Simulation summary

formula & symmetry & expt. & theory & remark & volume [Å³ per atom] \\
\hline
WFePt2 & P4/mmm & - & DFT-r2SCAN & - & 15 \\
Zr4Nb3 & P21/m, No. 11 & - & DFT-r2SCAN & - & 21 \\
InAu2AsSe4 & P1, No. 1 & - & DFT-r2SCAN & - & 29 \\
Ca3Ir2As3 & Cmcm & - & DFT-r2SCAN & - & 21 \\
Hg3Se2Br2 & C2/m, No. 12 & volume 28.79 Å³/atom (diffraction) & r2SCAN+rVV10 & - & 29 \\
YScPd2Sb2 & Pm, No. 6 & - & DFT-r2SCAN & - & 22 \\
SmVO4 (samarium vanadate) & I41/amd, No. 141 & volume 13.89 Å³/atom (diffraction) & DFT-r2SCAN & - & 14 \\
AgCuIn2S4 & Ama2 & - & DFT-PBEsol & - & 22 \\
ordered Sr0.5Ca1.5Cu & P4mm, No. 99 & - & DFT-HSE06 & - & 32 \\
UPTe & P4/nmm, No. 129 & UPTe (I4/mmm): volume 23.85 Å³/atom (diffraction) & DFT-HSE06 & doubtful: it relaxed to a cell whose proportions differ from the given one's by over 8% & 24 \\
Sc2MoAl3 & R-3m & - & DFT-r2SCAN & - & 18 \\
Nb3Se4 & P63/m & volume 21.48 Å³/atom (diffraction) & DFT-r2SCAN & - & 22 \\
Mg2ZnO3 & Pnma, No. 62 & - & r2SCAN+rVV10 & - & 9 \\
Sc3ZnGa2 & P-3m1, No. 164 & - & DFT-r2SCAN & - & 19 \\
YScMg7Sn & P4/mmm & - & DFT-r2SCAN & - & 24 \\
Fe4IrCoSi2 & P-4m2, No. 115 & - & DFT-r2SCAN & - & 11 \\